Simulation summary

tetragonal SrSnO3 (I4/mcm)
functional: r2SCANh
mean atomic volume: 13.1 A^3/atom
expt.: SrSnO3 (Pnma): volume = 13.13 Å³/atom (diffraction)

tetragonal GePdSi (No. 129)
functional: PBEsol
mean atomic volume: 16.0 A^3/atom

B2 HfRu (No. 221)
functional: PBEsol
mean atomic volume: 16.4 A^3/atom
expt.: volume = 16.90 Å³/atom (diffraction)

trigonal ordered Si<sub>0.5</sub>Ge<sub>0.5</sub> (No. 164), +2% biaxial strain in the (0001) plane
functional: Tersoff (force field)
mean atomic volume: 21.9 A^3/atom

tetragonal Tl<sub>2</sub>HgF<sub>4</sub> (No. 139)
functional: HSE06
mean atomic volume: 20.8 A^3/atom

monoclinic Ac<sub>3</sub>GaO<sub>6</sub> (No. 14)
functional: r2SCAN
mean atomic volume: 15.8 A^3/atom

AgSn3SbTe5 (R3m)
functional: r2SCAN+rVV10
mean atomic volume: 30.3 A^3/atom

rhombohedral Ta<sub>2</sub>VB<sub>6</sub> (No. 166)
functional: PBEsol
mean atomic volume: 8.7 A^3/atom

tetragonal RbIn<sub>3</sub> (No. 129)
functional: r2SCAN+rVV10
mean atomic volume: 32.3 A^3/atom

half-Heusler ScPdSb (F-43m)
functional: PBEsol
mean atomic volume: 20.8 A^3/atom

monoclinic TlGaCr<sub>2</sub>O<sub>8</sub> (No. 12)
functional: r2SCAN
mean atomic volume: 15.2 A^3/atom

2H-SnS2 (P-3m1), at 6 GPa
functional: PBEsol+D3(BJ)
mean atomic volume: 19.1 A^3/atom

trigonal CaLa<sub>2</sub>GeBr<sub>4</sub> (No. 164)
functional: r2SCAN+rVV10
mean atomic volume: 33.1 A^3/atom

hexagonal Li<sub>3</sub>P
functional: PBEsol+D3
mean atomic volume: 14.0 A^3/atom
expt.: volume = 14.63 Å³/atom (167 K, diffraction)

fcc Ir (No. 225)
functional: r2SCAN
mean atomic volume: 14.3 A^3/atom
expt.: volume = 14.15 Å³/atom (diffraction)

trigonal BaAlSnH (No. 156)
functional: r2SCAN
mean atomic volume: 24.5 A^3/atom

VGeSi (I4mm)
functional: r2SCAN
mean atomic volume: 13.5 A^3/atom

orthorhombic Ac<sub>2</sub>MgTe<sub>7</sub> (No. 65)
functional: r2SCAN+rVV10
mean atomic volume: 33.0 A^3/atom

La4Pb3 (I-43d)
functional: r2SCAN+rVV10
mean atomic volume: 34.3 A^3/atom
expt.: volume = 33.81 Å³/atom (diffraction)

trigonal YAlCl<sub>6</sub> (No. 149)
functional: r2SCANh
mean atomic volume: 28.1 A^3/atom

monoclinic LiBa<sub>2</sub>InS<sub>4</sub> (No. 5)
functional: r2SCAN
mean atomic volume: 26.5 A^3/atom

Heusler ScNi<sub>2</sub>Al
functional: r2SCAN
mean atomic volume: 13.6 A^3/atom

tetragonal Zr<sub>4</sub>CN<sub>3</sub> (No. 123)
functional: r2SCAN
mean atomic volume: 12.3 A^3/atom

Li2CoH4 (I4/mmm)
functional: r2SCAN
mean atomic volume: 7.1 A^3/atom